Computed values

Q: What does HSE06 give for Cs6IBr5 [C2/m, No. 12]?
A: The calculated band gap E_g is 5.2 eV.

Q: What does r2SCAN+D3(BJ) give for C4Cl6Ge2O4Ru [P21/c] (at 2 GPa) (remark: doubtful)?
A: The effective mass of electrons is 8.39 mₑ.

Task: estimate the r2SCAN result for Mg6RhPd [I4/mmm, No. 139].
Answer: minimum magnesium–palladium bond distance d_min 2.70 Å, minimum magnesium–rhodium bond distance d_min 2.70 Å and shortest Mg–Mg distance 2.99 Å

Task: estimate the r2SCAN+rVV10 result for ordered CuAlTe1.5Se0.5 [C2, No. 5].
Answer: ΔH_f -0.5 eV per atom

Task: estimate the r2SCAN result for Y6Ge3Se2S [C2/m].
Answer: average distance between Se and its 6 nearest neighbours 2.969 Å and average distance between S and its 6 nearest neighbours 2.927 Å

Q: What does r2SCAN + spin-orbit coupling give for Ti2MnFe [P4/mmm, No. 123]?
A: The magnetocrystalline anisotropy energy per unit volume is 0.26 MJ/m³, the E_MAE is 0.045 meV per magnetic atom, the hardness parameter κ is 1.70, the BH_max limit is 23 kJ/m³ and the spin-only saturation magnetization μ₀M_s is 0.34 T.

Q: What does r2SCAN give for Ba4PbZr3O12 [Im-3m]?
A: The average volume per atom is 15 Å³ per atom.

Task: estimate the r2SCAN result for CaSc2HfO6 [R3, No. 146] (remark: without LO-TO splitting).
Answer: highest Γ-point phonon frequency 664 cm^-1

Q: What does r2SCAN give for BaWSe4 [I41/amd, No. 141] ((001) in-plane biaxial strain of +2%, no out-of-plane cell relaxation)?
A: The average nearest-neighbor distance ⟨d_NN⟩ is 2.485 Å, the shortest Ba–neighbor distance in the first coordination shell is 3.329 Å and the maximum first-shell Ba–neighbour separation r_max is 3.462 Å.

When BeO (P63mc) is measured, the refractive index is 1.719 (bromellite (wurtzite type), at 589 nm), the electronic permittivity is 3 (alpha, 300 K, approximate) and the size of the birefringence is 0.014 (single crystal).
Task: estimate the r2SCAN shifted to the HSE06 gap result for wurtzite BeO [P63mc].
Answer: refractive index extrapolated to infinite wavelength 1.68, high-frequency dielectric constant ε_∞ 2.81, 589 nm refractive index 1.69, static electronic birefringence 0.013, Δn(589 nm) 0.014 and Abbe number V_d 110

Task: estimate the r2SCAN result for cubic perovskite LiSrH3.
Answer: m*_DOS (electrons) 0.87 mₑ, effective density of states in the conduction band at 300 K 2e+19 per cm³, energy distance from the lowest conduction band to the next 2.84 eV, hole effective mass m_h* 0.38 mₑ, hole density-of-states effective mass 0.81 mₑ and N_v at 300 K 1.8e+19 per cm³

Q: What does r2SCAN+rVV10 give for C20H24Cl2N8Ru [I4, No. 79]?
A: The minimum carbon–hydrogen bond distance d_min is 1.08 Å, the minimum carbon–nitrogen bond distance d_min is 1.32 Å, the minimum ruthenium–nitrogen bond distance d_min is 2.05 Å and the minimum ruthenium–chlorine bond distance d_min is 2.37 Å.

Task: estimate the r2SCAN result for CaLaPt8B2 [P6/mmm, No. 191].
Answer: ε_2^inter(0.5 eV) 80, ε_2^inter(0.75 eV) 46, ε_2^inter(1 eV) 39, ε_2^inter(1.25 eV) 35, ε_2^inter(1.5 eV) 20 and ε_2^inter(2 eV) 20

Task: estimate the r2SCAN result for Rb2Pa(BO3)2 [R-3m].
Answer: calculated direct gap E_g^dir 1.33 eV and calculated band gap including spin-orbit coupling 1.17 eV

As measured, BaCO3 (Pnma) has a volume of 15.19 Å³/atom (diffraction).
Q: What does r2SCAN give for BaCO3 [P-62m, No. 189]?
A: The average volume per atom is 17 Å³ per atom.

Q: What does HSE06 give for a pair made of magnesium substituting for boron and carbon substituting for nitrogen in hexagonal BN (remark: C_N–Mg_B(-1) has rearranged away from the named sites)?
A: The binding energy of the complex (positive if bound) for C_{N}^× + Mg_{B}′ -> (C_{N}–Mg_{B})′ is 0.67 eV.